1. monoclinic Cu2ZnGeS2Te2 (C2), (001) in-plane biaxial strain of +2.4%, no out-of-plane cell relaxation: DFT (PBEsol) energy relative to the unstrained cell 11.67 meV/atom, mean in-plane stress, positive in tension 3.342 GPa
2. VTe (Cmcm), +1% biaxial strain in the (001) plane: DFT (PBEsol) volume 20.7 Å³ per atom [experiment: unstrained VTe (P63/mmc): volume = 20.61 Å³/atom (diffraction)]
3. monoclinic NiP2S6 (C2), 300 K: r2SCAN+rVV10 median free path (heat carriers) 69 nm, median speed (heat carriers) 3.1 km/s, median lifetime (heat carriers) 19 ps
4. RbCuO (I4/mmm), at 300 K: DFT (r2SCAN) cubic forces at classical thermal displacements percent of harmonic 25, four phonon percent of heat carrying phonons scattering 10, tunnelling percent of conductivity 9
5. MnInCr4Se8 (F-43m): DFT (r2SCAN) states at the Fermi level 0.39 per eV per atom
6. tetragonal Hf4FeCo (I422), (211) surface, top layer Fe, then Hf: DFT (r2SCAN) work function 3.91 eV
7. tetragonal CsMoO3F (P-421m): r2SCAN+rVV10 theoretical band gap 1.99 eV
8. trigonal BaSi2 (P-3m1): vdW-DF-cx formation energy -0.45 eV per atom [experiment: BaSi2 (Pnma): formation enthalpy = -140 kJ/mol, or -0.484 eV/atom (powder, Knudsen effusion vapour pressures)]
9. monoclinic Rb2AgU3S8 (Cm): r2SCAN+rVV10 hole mass (along a) 1.0 m_e, hole mass (along b) 5.5 m_e
10. C14H18Br2I2N2 (P-1): r2SCAN+rVV10 distance to the next valence band 0.04 eV
11. monoclinic BaRh2Si9 (C2/c), Ge_{Si} center, site 4e, (x, y, z) = (0, 0.75, 0.25), μ limit with the lowest defect E_form: r2SCAN with HSE06 band edges formation energy with Fermi level at valence band top (charge 0) 0.31 eV
12. cubic Ag3NbS4 (P-43m), P_{S} center: r2SCAN+rVV10 with HSE06 band edges unpaired electrons (charge 0) 1, unpaired electrons (charge -1) 0.00
13. tetragonal Ba2CoZn4 (I4/mmm): DFT (r2SCAN) largest spin moment within a sphere 1.14 μB
14. hexagonal Pt2GaSn (P-6m2): DFT (r2SCAN) mean Bader basin volume (Pt) 21.9 Å³, mean Bader basin volume (Ga) 13.7 Å³, mean Bader basin volume (Sn) 17.3 Å³
15. orthorhombic CsAgPuSe3 (Cmcm): r2SCAN+rVV10 largest spin moment within a sphere 4.29 μB, best other order less best altermagnet -20 meV per magnetic atom
16. triclinic NiOF3 (P-1): r2SCAN+U+rVV10 electron density of states mass 11 m_e, effective density of conduction states at 300 K 9.6e+20 per cm³, distance to the next conduction band of its spin 0.06 eV, hole mass 39 m_e, hole density of states mass 21 m_e, effective density of valence states at 300 K 2.4e+21 per cm³
17. monoclinic Mg2HfZr3N6 (C2/m): DFT (r2SCAN) electrons per atom (filled shells, Hf 5d) 2.2, band centre from the Fermi level (filled shells, Hf 5d) -4.79 eV, electrons per atom (filled shells, Zr 4d) 2.3, band centre from the Fermi level (filled shells, Zr 4d) -4.60 eV, electrons per atom (filled shells, N 2p) 4.4, band centre from the Fermi level (filled shells, N 2p) -4.67 eV
18. triclinic C7H8CuN4S2 (P-1): r2SCAN+rVV10 energy above hull 217 meV/atom, cohesive energy 4.65 eV/atom, density 1.95 g/cm³
19. rock-salt InAs (Fm-3m), (100) surface, top layer InAs, then InAs: DFT (r2SCAN) tensile surface stress averaged over directions 1.0 N/m
20. tetragonal Ni5SiTe2 (I4/mmm): r2SCAN+rVV10 interband ε2 (0.5 eV) 29, interband ε2 (0.75 eV) 37, interband ε2 (1 eV) 23, interband ε2 (1.25 eV) 37, interband ε2 (1.5 eV) 30, interband ε2 (2 eV) 23
21. trigonal Rb3AgMn2Cl9 (P-3m1): hybrid DFT (HSE06) theoretical gap of one spin 5.22 eV
22. Pd2OCl2 (I41/amd): DFT (r2SCAN) hole mass (in the ab plane) 2.1 m_e, hole mass (along c) 1.5 m_e
23. orthorhombic ordered Bi2Se1.5S1.5 (Pmc21), V_{Se} center, Wyckoff site 2a, x = 0, y = 0.05, z = 0.71: hybrid DFT (HSE06) (remark: further charges may be stable) transition level above valence band (+2/0) 1.42 eV, transition level below conduction band (+2/0) 0.26 eV
24. tetragonal SnS (P4/nmm): r2SCAN+rVV10 formation energy -0.46 eV per atom [experiment: SnS (Pnma): formation enthalpy = -100 kJ/mol, or -0.518 eV/atom (298 K)]
25. triclinic C22H24CuN4O4 (P-1): r2SCAN+rVV10 net magnetic moment 0.02 μB per atom
26. rhombohedral CsRa2Co2F9 (R3m): r2SCAN+U theoretical band gap 4.02 eV
27. ZnBeTe2 (Pmn21), F on Te's site, site 2a at 0 0.39 0.27: r2SCAN+rVV10 with HSE06 band edges emission width at 300 K (hole capture at charge 0) 0.49 eV
28. cubic MgTiIrAl (F-43m): DFT (PBEsol) (remark: without LO-TO splitting) highest zone-center phonon frequency 371 cm⁻¹
29. Ba4Cd4SiGe3 (I4mm): SevenNet-0 (machine-learned potential) lowest optical phonon at the zone centre (negative if imaginary) 29.45 cm⁻¹
30. orthorhombic ordered Ge0.5Si0.5O2 (Cmmm): G0W0+BSE refractive index at 589 nm with excitons 1.826
31. rhombohedral Y4Rh2Pt (R-3m): DFT (r2SCAN) unscreened plasma energy of free electrons 4.01 eV, least unscreened plasma energy over polarisations 3.84 eV, lowest plasmon 11.03 eV, plasmonic quality −ε1/ε2 at 633 nm 0.14, sunlight absorbed by an opaque piece 44 %, daylight through a 10 nm film 32 %
32. orthorhombic ordered ZnSe0.25Te0.75 (Pmm2): Stillinger-Weber (force field) lowest optical phonon at the zone centre (negative if imaginary) 62.86 cm⁻¹